At the r2SCAN level, orthorhombic intermetallic Nb₃Mo₃Tc (Pnma) shows a formation energy of -0.21 eV/atom. According to PET-OMat-S (machine-learned potential), Hg3In3As2PSe3 (Cm) has a formation energy of -0.23 eV/atom. At the r2SCAN level, tetragonal intermetallic Pt₂CuSn (I4/mmm) shows a formation energy of -0.36 eV/atom. At the SevenNet-0 (machine-learned potential) level, hexagonal zirconium cadmium carbide Zr₂CdC (P6₃/mmc) shows a formation energy of -0.62 eV/atom. According to PBEsol, orthorhombic tantalum niobium nitride TaNb₄N₅ (Amm2) has a formation energy of -1.33 eV/atom. According to MACE-MPA-0 (machine-learned potential), trigonal Hg₂Zn₄SeTe₅ (P3m1) has a formation energy of -0.40 eV/atom. According to LAK, hexagonal magnesium niobium oxide Mg₄Nb₂O₉ (P6₃/m) (remark: doubtful: it includes the strain energy of another functional's geometry) has a formation energy of -3.03 eV/atom. When Mg4Nb2O9 (P-3c1) is measured, the formation enthalpy is -4424 kJ/mol (powder, DSC heat of reaction of MgO with Nb2O5). According to HSE06, orthorhombic manganese zirconium tungsten oxide Mn₂ZrWO₈ (Cmmm) (remark: not the ground state) has a formation energy of -2.34 eV/atom. At the r²SCAN+U level, orthorhombic calcium copper oxide Ca₃Cu₄O₇ (Cmmm) shows a formation energy of -1.86 eV/atom. According to r2SCAN, orthorhombic Au(AsF₆)F (Imma) has a formation energy of -1.82 eV/atom. According to r²SCAN+U, rhombohedral bismuth nickel platinum oxide Bi₂NiPtO₆ (R3) has a formation energy of -1.14 eV/atom. According to r²SCAN+rVV10, orthorhombic Bi (Cmcm) has a formation energy of 0.07 eV/atom.